Calculated properties

At the revTPSS level, SrPdCuGe₂ (space group I-4m2, tetragonal) shows a DOS near EF (about ±0.2 eV) of 0.462 states/eV per atom. According to r2SCAN+rVV10, Ba₂InTiS₅ (space group Cmc2₁, orthorhombic) has a C11 of 102 GPa, a C12 of 28.6 GPa, a C13 of 37.4 GPa, a C22 of 69.8 GPa, a C23 of 32.1 GPa and a C33 of 80.5 GPa. According to LDA+U, TiSiO4 (space group I-4) (remark: doubtful) has an average electron effective mass of 4.57 m_0. According to r2SCAN+D3(BJ)-ATM, a substitutional Ga impurity at the In site in Ca₂OsInO₆ (space group P2₁/c, monoclinic) (sublattice concentration 1/4) (remark: not the ground state) has a substitution energy of -0.4 eV. According to HSE06, C₁₈H₁₆Cl₄N₂O₂ (space group P-1, triclinic) has a theoretical minimum direct band gap of 2.58 eV and a bandgap calculated with spin–orbit coupling (SOC) of 2.51 eV. At the r2SCAN level, Li2SiSe3 (space group Imm2) shows an E_form of -1.0 eV per atom. At the r2SCAN level, Na₂MnV₂Se₆ (space group C2/m, monoclinic) shows a m(Mn) of 3.60 μB and a m(V) of 1.82 μB. At the r2SCAN level, AgZn₂AlO₄ (space group I-42m, tetragonal) shows a shear modulus of elasticity of 33.2 GPa, a Young modulus of 92.4 GPa, a Poisson ratio (ν) of 0.39, a ρ of 5.65 g cm⁻³, a B of 137 GPa and a universal anisotropy index (5G_V/GR + KV/KR − 6) of 1.1. According to r2SCAN+U, NbVO₄ (space group C2/m, monoclinic) (absolute temperature 300 K) has an a-axis lattice thermal conductivity of 11 W/m-K, a κL along b of 18 W/m-K and a lattice thermal conductivity along the c axis of 10 W/m-K. At the r2SCAN+rVV10 level, Hg2BF4 (space group Cm) shows a dNN(B–F) of 1.40 Å and a Hg–Hg nearest-neighbor distance of 2.67 Å. According to r2SCAN, SrPtS2O (space group Cmcm) has an average electron effective mass of 0.61 m_0. According to HSE06, cubic perovskite BaMoO₃ (+1.2% isotropic strain within the (001) plane) has an atomic volume of 13 Å³/atom. At the r2SCAN+rVV10 shifted to the HSE06 gap level, BaPtS2 (space group Cmcm) shows a theoretical onset–gap separation (E_onset − E_gap) of 0.65 eV, an energy at which direct absorption first reaches 10 per micrometre of 2.84 eV, an α_direct at λ = 589 nm of 6.6 per μm and an ideal solar cell efficiency for a 0.5 μm thick absorber with direct absorption only of 19.4 %. At the r2SCAN level, W3Si4 (space group I4/mmm) shows an E_form of -0.3 eV per atom. According to r2SCAN, Zn4OS3 (space group P-43m) has a maximum polar LO phonon wavenumber of 437 cm^-1. According to r2SCAN with spin–orbit coupling, GeAs₂Te₄ (space group R-3m, rhombohedral) (remark: The undoped crystal's own electrons and holes change the coefficient by 10 μV/K or more up to 10¹⁸ per cm³ at 300 K, up to 10¹⁹ at 600 K and up to 10²⁰ at 900 K, and the second set's often at heavier doping and lower temperature too. Those values, of which some even have their sign reversed, hang on the gap, and on giving electrons and holes the same relaxation time. r2SCAN usually makes a gap too narrow. HSE06 gives these bands a gap of 0.31 eV) has an undoped electrical conductivity over relaxation time at 300 K of 0.31 ×10¹⁸ per Ω m s, an undoped electrical conductivity over relaxation time at 600 K of 3.2 ×10¹⁸ per Ω m s and an undoped electrical conductivity over relaxation time at 900 K of 9.9 ×10¹⁸ per Ω m s. According to r2SCAN, VMn₂Rh (space group P4/mmm, tetragonal) has a real part of the dielectric constant at a wavelength of 633 nm of 9.2 and an imaginary dielectric function ε2(633 nm) of 19. According to r2SCAN, Sr₂CuAu₄Si₃ (space group P-4m2, tetragonal) has a bandgap calculated with spin–orbit coupling (SOC) of 0.00 eV. According to r2SCAN, Sr2FeNbO6 (space group P21/c) has an average spin moment per Fe atom including induced moments of 4.94 μB. At the r2SCAN level, aluminium trifluoride (AlF₃) (space group Pm-3m, cubic) shows a distance to the convex hull of 10 meV atom⁻¹, a cohesive energy per atom of 5.42 eV per atom and a ρ of 3.00 g cm⁻³. When AlF3 (R-3c) is measured, the cohesive energy is 5.35 eV per atom (heats of formation). When AlF3 (trigonal, R-3c) is measured, the density is 3.1 g/cm³. According to r2SCAN, chalcopyrite AgAlSe2 (space group I-42d) has a refractive index n⊥ for polarisation normal to c of 2.493 and an index of refraction for c-polarized light of 2.427. In the lab, AgAlSe2 (I-42d) shows a refractive index of 2.47 (chalcopyrite). According to r2SCAN+rVV10, Y4PTeSe2 (space group P2/m) has a dNN(Y–P) of 2.77 Å, a dNN(Y–Se) of 2.81 Å and a dNN(Y–Te) of 3.02 Å. At the PBEsol level, Nb₆AgPd₃ (space group Amm2, orthorhombic) shows an E_form of -0.2 eV per atom. At the r2SCAN+rVV10 level, K₂PaUS₆ (space group P4/mmm, tetragonal) shows a main component Vzz of the EFG tensor at K of 0.066 ×10²¹ V/m², a (Vxx − Vyy)/Vzz at the K site of 0.96, a magnitude of e²qQ/h at the K site of 0.097 MHz and a highest-frequency K NQR line of 0.055 MHz. At the r2SCANh level, MgIn₂GeN₄ (space group Pc, monoclinic) shows a static dielectric constant κ of 10. At the HSE06 level, Hf₃Ge₂ (space group P4/mbm, tetragonal) (-3.6% isotropic strain within the (001) plane) shows a theoretical VBM–CBM gap of 0.0 eV. When unstrained Hf3Ge2 (P4/mbm) is measured, the band gap is 0 eV (metallic, no gap). According to r2SCAN, Sc2IrPt4AlB2 (space group P4/mbm) has a ρ of 13.26 g cm⁻³, an E_compound − E_competing phases of 120 meV atom⁻¹, a cohesive energy per atom of 6.30 eV per atom and a DOS(EF) of 0.39 per eV per atom. According to r2SCAN, La₂PtAu (space group Pmc2₁, orthorhombic) has an average La Bader charge of 1.48 e, an average Pt Bader charge of -1.60 e and an average Au Bader charge of -1.37 e. At the PBEsol level, Ba₂SrHf₃O₉ (space group P-3m1, trigonal) shows an atomic volume of 14 Å³/atom. According to r2SCAN, the (110) face of Pr₃Tl₅ (space group Cmcm, orthorhombic) (Tl termination above Tl and 2 Pr) has an outward relaxation of surface Tl atoms relative to the slab center of 0.04 Å. According to HSE06, O interstitial at the NiSi/Si interface with NiSi(212) ∥ Si(001) (1.69×10¹⁴ atoms/cm²) (remark: another sort of site lies lower; the contact is strongly strained; an idealized interface; the same calculation in r2SCAN failed its lab check) has a dopant segregation energy (interface minus Si bulk) of -0.74 eV, a segregation energy from bulk NiSi of -3.21 eV and a partition energy ΔE_part (NiSi − Si) of 2.47 eV. At the PBEsol level, α-ditantalum carbide (-3% isotropic strain within the (10-10) plane) shows a DOS near EF (about ±0.2 eV) of 0.255 states/eV per atom, a ΔE vs. the undeformed cell of 44.08 meV atom⁻¹ and an average in-plane normal stress (+ tensile, − compressive) of -17.62 GPa.